r²SCAN run on Tb2Al3Ge4 (Cmce) finished: heat of formation = -0.48 eV/atom
PBEsol run on Cd3Zn2Se4Te (Cm) finished: lowest zone-centre optic mode frequency (negative when imaginary) = 36.35 cm⁻¹
r²SCAN run on Pd(BF4)F (P4/n) finished: B_0 = 39 GPa
r²SCAN run on α-Y2Si2O7 finished: volume per atom = 11.9 Å^3/atom [measured: volume 11.89 Å³/atom (diffraction)]